Task: estimate the r2SCAN result for Sr5Ga2N4 in Cmce (at 600 K).
Answer: cutoff frequency for 50% of the phonon heat transport 43 cm⁻¹ and cutoff frequency for 90% of the phonon heat transport 131 cm⁻¹

Task: estimate the r2SCAN result for a (001) slab of Rb₂Cu(H₂P₂O₇)₂·2H₂O in P1̄ (O termination above H).
Answer: mean in-plane tensile surface stress 0.2 N/m

Q: What does r2SCAN give for Sn₃Y in Amm2?
A: The D(EF) with spin-orbit interaction is 0.46 per eV per atom.

Task: estimate the SevenNet-l3i5 (machine-learned potential) result for Li₃SO₄F in P4̄3m.
Answer: cell volume per atom 10.3 Å^3/atom

Task: estimate the r²SCAN+rVV10 result for ThLiNaBr₆ in P3̄1c.
Answer: formation energy relative to the convex hull 21 meV atom⁻¹, cohesive energy per atom 3.86 eV per atom, crystallographic density Dx 4.44 g/cc and formation energy with SOC -1.861 eV per atom

Q: What does r2SCAN give for LaRbO₂ in P6₃/mmc?
A: The average Bader volume per Rb atom is 25.4 Å³, the average Bader volume per La atom is 19.5 Å³ and the average Bader volume per O atom is 17.1 Å³.

Q: What does r2SCAN give for Al₂YSi₂ in P3̄m1?
A: The cell volume per atom is 20.0 Å^3/atom.
In experiments on Al2YSi2 (P-3m1), the volume is 20.06 Å³/atom (diffraction).

Task: estimate the r2SCAN result for SnZnCuZr in Pmmm.
Answer: per-atom electron population of the occupied Zr(4d) states 3.6, DOS-weighted average of E − EF over occupied Zr 4d states -2.13 eV, per-atom electron population of the occupied Cu(3d) states 9.7, DOS-weighted average of E − EF over occupied Cu 3d states -2.94 eV, per-atom electron population of the occupied Zn(3d) states 9.9 and DOS-weighted average of E − EF over occupied Zn 3d states -7.46 eV

Task: estimate the rVV10 result for PtS₂Cl₂ in C2/m (+0.8% uniaxial strain along [010]).
Answer: frequency of the lowest Γ-point optical mode (negative values denote imaginary frequencies) 96.05 cm⁻¹

Task: estimate the HSE06 with r²SCAN's spin-orbit shift result for MoTe2 on MgPSe3.
Answer: calculated band gap of MgPSe₃ 3.039 eV and calculated band gap of MoTe₂ 1.367 eV

Q: What does r2SCAN give for a (114) slab of Ga₃Zn₃Hf in P4/mmm?
A: The surface formation energy is 0.84 J/m^2.

Q: What does r²SCAN with HSE06 band edges give for a missing Hg atom (VHg) in HgAg₄Ge₂S₇ in Cc (in the growth that favours it most)?
A: The formation energy E_f of the defect with charge +2 for a Fermi level at the top of the valence band is 0.75 eV, the formation energy E_f of the defect with charge 0 for a Fermi level at the top of the valence band is 1.53 eV and the formation energy E_f of the defect with charge -2 for a Fermi level at the top of the valence band is 2.44 eV.

Q: What does GLLB-SC give for BeZnCd4Te6 in Cm?
A: The directionally averaged hole effective mass (harmonic mean) is 0.278 mₑ.

Task: estimate the r2SCAN result for LiAmSe2 in R-3m.
Answer: net magnetization 1.50 μB per atom

Task: estimate the r2SCAN result for a (110) slab of HgNa₂GeTe₄ in I4̄.
Answer: surface formation energy 0.23 J/m^2

Q: What does r2SCAN give for SnLaF₇ in P2₁/c?
A: The electron polaron coupling constant α is 5.35, the electron polaron stabilization energy is 259 meV, the conduction-band polaron mass is 4.5 mₑ and the ⟨ħω_LO⟩ is 45 meV.

Task: estimate the HSE06 result for ZnSnPb₂S₄ in Pm.
Answer: calculated energy band gap 1.84 eV

Task: estimate the r2SCAN result for Zn₄Pt₂Pd₅ in C2/m.
Answer: bare plasma frequency ωpl 4.76 eV, rms Fermi velocity ⟨v_F²⟩^(1/2) 5.89 ×10⁵ m/s, resistivity–mean free path product (ρλ) 13.8 ×10⁻¹⁶ Ω m², lowest plasma frequency ωp 3.88 eV, ωp,max 5.33 eV and figure of merit ρλ along the optimal transport axis 11.2 ×10⁻¹⁶ Ω m²

Q: What does r²SCAN+rVV10 give for CdC₄N₂H₄Cl₂ in C2/m?
A: The per-atom electron population of the occupied Cd(4d) states is 10, the occupied Cd 4d band center relative to the valence band maximum is -6.38 eV, the per-atom electron population of the occupied C(2p) states is 2.8, the occupied C 2p band center relative to the valence band maximum is -5.35 eV, the per-atom electron population of the occupied N(2p) states is 3.6 and the occupied N 2p band center relative to the valence band maximum is -4.57 eV.

Q: What does r2SCAN give for CuPt in P4/mmm?
A: The elastic shear modulus is 64.4 GPa, the E-modulus is 176 GPa, the Poisson's ratio is 0.36, the crystallographic density Dx is 15.9 g/cc, the bulk modulus under hydrostatic loading is 213 GPa and the universal anisotropy index A^U is 0.92.
As measured, CuPt (hongshiite, R-3m) has a density of 15.63 g/cm³.

Q: What does r²SCAN with HSE06 band edges give for a Li substitutional on Cd (LiCd) in CdSbS₂Cl in Pnma (in the growth that favours it most)?
A: The formation energy E_f of the defect with charge 0 for a Fermi level at the top of the valence band is 1.31 eV and the formation energy E_f of the defect with charge -1 for a Fermi level at the top of the valence band is 1.35 eV.

Q: What does r2SCAN give for YBO₂Te in Cmc2₁ (at 300 K)?
A: The cutoff frequency for 50% of the phonon heat transport is 54 cm⁻¹ and the cutoff frequency for 90% of the phonon heat transport is 612 cm⁻¹.

Q: What does r²SCAN+rVV10 give for HgMg₂Te₃ in Cc?
A: The formation energy from the elements is -0.73 eV per atom.

Q: What does LDA give for scheelite-type YVO4 in I41/a?
A: The formation energy from the elements is -3.37 eV per atom.